Calculated properties

crystal & symmetry & system & functional & result & expt. \\
\hline
periclase (MgO) & - & on the r2SCAN structure & G0W0@PBE & computed least direct gap 7.63 eV & band gap 7.8 eV (magnesia) \\
cotunnite-type PbBr2 & Pnma & on the r2SCAN+rVV10 structure & G0W0@r2SCAN & computed least direct gap 4.82 eV & band gap 4.1 eV (8 K, two-photon excitation spectroscopy) \\
HgCdO2 & C2/m & - & HSE06 & computed least direct gap 1.95 eV; computed band gap with spin-orbit coupling 1.97 eV; computed least direct gap with spin-orbit coupling 2.00 eV & - \\
Ba3CaRe2O9 & P-3m1 & - & HSE06 & computed least direct gap 1.06 eV & - \\